C22H8F8 [P-1, #2], S substitutional on F, atomic position 2i: 0.49, 0.99, 0.35; r2SCAN+rVV10 with HSE06 band edges (remark: further charges may be stable); unpaired electron count at charge 0 1; unpaired electron count at charge -1 0.00
YScO3(100) deposited on Ga2Te5(101); r2SCAN+rVV10; work of separation per unit area 0.87 J/m²; minimum distance across the interface d_min 1.86 Å; interface dipole barrier -0.89 eV
Fe2P-type dipalladium silicide; r²SCAN; ħω_p 4.45 eV; rms Fermi velocity ⟨v_F²⟩^(1/2) 7.44 ×10⁵ m/s; ρ0 × λ 18.9 ×10⁻¹⁶ Ω m²; minimum plasma energy ħω_p 4.19 eV; maximum plasma energy ħω_p 4.93 eV; resistivity–mean free path product along the best axis 14.7 ×10⁻¹⁶ Ω m² [experiment: plasma energy = 2.8 eV (Drude fit to optical constants)]
CdGaPS [R3m]; r²SCAN; Fröhlich polaron constant α of conduction electrons 0.255; e⁻ polaron binding energy 10 meV; conduction-band polaron mass 0.13 m₀; hole polaron coupling constant (Froehlich alpha) 0.501; hole-polaron binding energy Eb 21 meV; polaronic hole mass 0.54 m₀
PdRuAs [F-43m, #216]; RPA@r2SCAN; formation energy from the elements -0.2 eV atom⁻¹
CoC4N2H4Cl2 [Cmmm, #65]; r2SCAN+rVV10; band-gap shift per unit pressure -41.2 meV/GPa; calculated derivative of the band gap with respect to ln V 1.05 eV; calculated dE_g^dir/d ln V 1.05 eV; d ln μ/d ln V of the magnetic moment μ -0.03; hydrostatic bulk modulus 25.6 GPa
MoYN2 [Pnma, #62]; r²SCAN; Λ50 at 300 K (phonon BTE, r2SCAN) 61.1 nm; τ_4ph⁻¹/τ_tot⁻¹ for heat-carrying modes (r2SCAN-BTE, T = 300 K) 2.0 %
Pb3La5Sb [P63/mcm, #193]; r²SCAN; bulk modulus B 42 GPa
TiNiZnO4 [Imma, #74]; r2SCAN+U; mass-specific isochoric heat capacity at 298 K 0.567 J g⁻¹ K⁻¹
FeCeBa2O6 [Fm-3m, #225]; HSE06; calculated Eg (one spin channel) 3.54 eV
HgK3Rb3F8 [R-3m, #166]; r²SCAN; me* in the ab plane 0.94 m₀; electron effective mass along c 0.92 m₀
YVO4(100) on top of TbVO4(100); r2SCAN+rVV10 with HSE06 band edges (remark: 4f levels left out); Ev(film) - Ev(substrate) -0.0130 eV; Ec(film) - Ec(substrate) -0.0142 eV